DFT results

r²SCAN+rVV10 predicts that AgBi5Te8 [F-43m] has a compression modulus of 42 GPa.
DFT-r2SCAN predicts that CaAuGaAl [C2/m] has a compression modulus of 77 GPa.
PET-OMAD-S (machine-learned potential) gives ordered Cs₁.₅Rb₀.₅KAs [P3m1] a compression modulus of 12 GPa.
SevenNet-0 (machine-learned potential) gives Y3PBi2 [P-3m1] a compression modulus of 64 GPa.
DFT-r2SCAN gives silver aluminium oxide [Pna2₁] a compression modulus of 122 GPa.
MACE-MPA-0 (machine-learned potential) predicts that NpCs₂Br₆ [Fm3̄m] (remark: not the ground state) has a compression modulus of 10 GPa.
DFT-r2SCAN predicts that WVHf [Imma] has a compression modulus of 195 GPa.
HISS predicts that Rb3LuBr4Cl2 [P-1] has a compression modulus of 13 GPa.
DFT-r2SCAN predicts that BaCrO4 [P21/c] has a compression modulus of 54 GPa. Measurements on BaCrO4 (Pnma) find a bulk modulus of 53 GPa.
DFT-r2SCAN gives Al₉Pd₂Y₃ [Immm] a compression modulus of 93 GPa.
DFT-r2SCAN gives SrMg5In7 [Imm2] a compression modulus of 42 GPa.
DFT-r2SCAN predicts that Sc3IrIn2Al3 [P-62m] has a compression modulus of 93 GPa.
EAM (force field) gives TaCo5 [P-62m] a compression modulus of 206 GPa.
DFT-r2SCAN predicts that Pt₆PdCa₃B₂ [R3̄m] has a compression modulus of 147 GPa.
r²SCAN+rVV10 gives La7Bi3N2 [I4/mmm] a compression modulus of 64 GPa.
PBE0 gives pyrochlore yttrium dititanate a compression modulus of 208 GPa. Experiment gives Y2Ti2O7 (Fd-3m) a bulk modulus of 204 GPa (high-pressure X-ray diffraction).